Simulation summary

| compound | space group | case | functional | result | expt. |
|---|---|---|---|---|---|
| BaC2O2N2 | R-3c | - | DFT (r2SCAN) | E_hull 0.0 meV atom⁻¹; cohesive energy (E_coh) 6.01 eV/atom; density 3.72 g cm⁻³ | - |
| Ra₂SnO₄ | I4/mmm, tetragonal | - | DFT (r2SCAN) | closest Sn–O contact distance 2.06 Å; closest Ra–O contact distance 2.80 Å | - |
| 2H-YCuO₂ | P6₃/mmc, hexagonal | at p = 5 GPa | hybrid DFT (HSE06) | calculated energy gap 4.15 eV | YCuO2 (phase not stated) at ambient pressure: optical gap 3.5 eV |
| Ba2CeUSe6 | P21/c | - | r2SCAN+rVV10 | principal EFG component Vzz at the Ba site -4.46 ×10²¹ V/m²; EFG asymmetry parameter η at the Ba site 0.17; Ba quadrupolar coupling magnitude 25.5 MHz; highest Ba NQR frequency 12.8 MHz | - |
| CaAu₂GaAl | P4/nmm, tetragonal | - | DFT (r2SCAN) | real part of the dielectric constant at a wavelength of 633 nm -19; imaginary part of the dielectric function at 633 nm 16 | - |
| Zr₇Ag | Fm-3m, cubic | - | DFT (r2SCAN) | real part of the dielectric constant at a wavelength of 633 nm -11; imaginary part of the dielectric function at 633 nm 15 | - |
| marcasite chromium diantimonide | - | - | DFT (r2SCAN) | spin moment per Cr atom 3.10 μ_B | ordered moment 1.9 μB (orthorhombic marcasite, for Cr, neutron diffraction) |
| Tl4(TeO3)3 | R3 | - | hybrid DFT (HSE06) | volume 21.2 A^3/atom | - |
| Mg3Hg | P63/mmc | - | DFT (r2SCAN) | volume-normalized absorption cross section of a small nanosphere in water (400–700 nm) 7.6 μm²/μm³; volume-normalized absorption cross section of a small nanosphere in water (700–1350 nm) 2.1 μm²/μm³ | - |
| HfPtAg2 | I4/mmm | - | LAK | calculated energy gap 0.00 eV | - |
| Cs2Mg(SCN)4·2H2O | C2/c | - | r2SCAN+rVV10 | bulk modulus B0 20 GPa | - |
| zinc-blende GaAs | F-43m | Mg on Ga's site next to interstitial H | hybrid DFT (HSE06) | defect magnetic moment μ in the q = 0 state 0 μ_B; defect magnetic moment μ in the q = -2 state 0 μ_B | - |
| AgCuF₃ | P-1, triclinic | neutral vacant Ag site, Wyckoff 2i, x = 0.46, y = 0.01, z = 0.75, silver-rich growth | DFT (r2SCAN) | formation energy of the unrelaxed defect 1.34 eV | - |
| ordered Zn₂PBr₀.₅Cl₀.₅ | I-4, tetragonal | - | DFT (r2SCAN) | polycrystalline transverse sound velocity 2.073 km s⁻¹; elastic-constant Debye temperature TD 245.2 K | - |
| HgInAsSe | R3m, rhombohedral | interstitial H, in the growth limit that most favours this defect | r2SCAN+rVV10 with HSE06 band edges | formation energy (charge +1, Fermi level at VBM) 0.88 eV; formation energy (charge 0, Fermi level at VBM) 1.08 eV | - |
| YTaNi₂Sn₂ | Pmn2₁, orthorhombic | - | DFT (r2SCAN) | energy separation ΔE to the next valence band 0.01 eV | - |